Calculated properties

Compound	Symmetry	System	Method	Remark	Result	experimental value
AlZrMg₁₄	P6̄m2, No. 187	-	DFT-r2SCAN	-	average partial charge on magnesium by Bader partitioning 0.64 e; average partial charge on zirconium by Bader partitioning -5.54 e; average partial charge on aluminum by Bader partitioning -3.13 e	-
CuCo₂Ca₂O₅	Amm2, No. 38	-	DFT-r2SCAN	-	average volume per atom 12 Å3/atom	-
Pnma GdScO3(110) on I41/amd SrCu2O2(100)	-	-	r2SCAN+rVV10 with HSE06 band edges	4f levels left out	valence-band offset (GdScO₃ minus SrCu₂O₂) -1.64 eV; conduction-band offset (GdScO₃ minus SrCu₂O₂) 1.55 eV	-
GaInZr₆	Pm3̄, No. 200	-	DFT-r2SCAN	-	enthalpy of formation -0.3 eV atom⁻¹	-
Au₆SrBa₂	P6/mmm, No. 191	-	DFT-r2SCAN	-	optical reflectivity R at 450 nm 36 %; optical reflectivity R at 550 nm 47 %; optical reflectivity R at 633 nm 45 %; optical reflectivity R at 650 nm 44 %	-
RuLaGeSi₂	I4mm, No. 107	-	DFT-r2SCAN	metallic, and in good metals electrons carry most of the heat	B/G 1.92; P-wave velocity VP 5.46 km/s; speed of sound (transverse waves) 3.03 km/s; Debye sound velocity vD 3.37 km/s; Debye temperature (ΘD) 378 K; theoretical minimum κL 0.91 W/(m·K)	-
Mg8Zn2In	C2/m	-	DFT-r2SCAN	-	enthalpy of formation 0.0 eV atom⁻¹	-
ZrCuSiAs-type LaMnAsO	P4/nmm	-	r2SCAN and HSE06	-	electronic contribution to the dielectric constant 7.80; phonon contribution to the static permittivity 11.8; index of refraction 2.79; optical birefringence 0.374; sub-gap reflectivity R 0.223; high-frequency polarizability α∞ 12.7 Å³ per formula unit	electronic permittivity = 8 (tetragonal, ceramic, 294 K, spectroscopic ellipsometry)
Sr2Ta2O7	Cmcm	Ta 4f7/2 core level	DFT-HSE06	-	binding energy EB (E_VBM = 0) 22.75 eV	-
Pu₂CoCdO₈	Cmmm, No. 65	-	DFT-HSE06	-	calculated minimum direct band gap 2.15 eV	-
CrSO₄F	P1̄, No. 2	-	r2SCAN+U	-	me* at 9° from the ab-plane normal 2.3 mₑ; effective electron mass at 9° to the [11̄0] direction 2.4 mₑ; effective electron mass at 3° to the [110] direction 21 mₑ	-
PuZn₂KCl₈	R3̄, No. 148	-	r2SCAN+rVV10	-	magnetization M 0.4 Bohr magnetons per atom	-
Ni₂HfSc₃	Pmc2₁, No. 26	-	DFT-r2SCAN	-	optical reflectivity R at 450 nm 44 %; optical reflectivity R at 550 nm 49 %; optical reflectivity R at 633 nm 50 %; optical reflectivity R at 650 nm 50 %	-
FeTi₃	Immm, No. 71	-	DFT-r2SCAN	-	bulk modulus B 120 GPa	-
VCaO₂	R3̄m, No. 166	-	r2SCAN+U	-	electric field gradient (EFG) Vzz at calcium nuclei -1.33 ×10²¹ V/m²; Ca quadrupolar asymmetry parameter ηQ 0.03; absolute value of the nuclear quadrupole coupling constant of calcium 1.31 MHz; highest nuclear quadrupole resonance frequency of calcium 0.281 MHz; electric field gradient (EFG) Vzz at vanadium nuclei 0.90 ×10²¹ V/m²; V quadrupolar asymmetry parameter ηQ 0.24	-
CuPd₂Sc	P4/mmm, No. 123	-	DFT-r2SCAN	-	Sc-3d N(EF) per eV per Sc atom 0.17; Pd-4d N(EF) per eV per Pd atom 0.075; Cu-3d N(EF) per eV per Cu atom 0.081	-